Calculated properties

Within r2SCAN meta-GGA, LiLaGe2 in Pnma is found to have a bulk modulus B of 58 GPa.

orthorhombic MoNiRh in Imm2, No. 44 was studied in r2SCAN meta-GGA, where its bulk modulus B equals 273 GPa.

Within r2SCAN meta-GGA, orthorhombic Sc2CoCuSn2 in Pmc2_1, No. 26 is found to have a bulk modulus B of 90 GPa.

trigonal NbVMo in P3m1, No. 156 was studied in SevenNet-l3i5 (machine-learned potential), where its bulk modulus B equals 208 GPa. As measured, NbVMo (alloy, Im-3m) has a bulk modulus of 223.1 GPa (from elastic constants measured by in-situ neutron diffraction).

rhombohedral BaCe(CO3)2F in R-3m, No. 166 was studied in r2SCAN+U, where its bulk modulus B equals 77 GPa.

Within r2SCAN meta-GGA, Ca6Al3Si8N18 in P1 is found to have a bulk modulus B of 164 GPa.

orthorhombic ZnGeSb2 in Pmma, No. 51 was studied in r2SCAN+rVV10, where its bulk modulus B equals 54 GPa.

Within r2SCAN meta-GGA, tetragonal Sc3RhPd2 in P4/mmm, No. 123 is found to have a bulk modulus B of 130 GPa.

Within r2SCAN meta-GGA, hexagonal TaGe2 in P6_222, No. 180 is found to have a bulk modulus B of 163 GPa.

Within r2SCAN+rVV10, monoclinic Sb4O5Cl2 in P2_1/c, No. 14 is found to have a bulk modulus B of 38 GPa.

Within DFT (PBEsol), cubic CaLiZrIn in F-43m, No. 216 is found to have a bulk modulus B of 53 GPa.

Within r2SCAN meta-GGA, Sc2ZrNiCu2In3 in Amm2 is found to have a bulk modulus B of 107 GPa.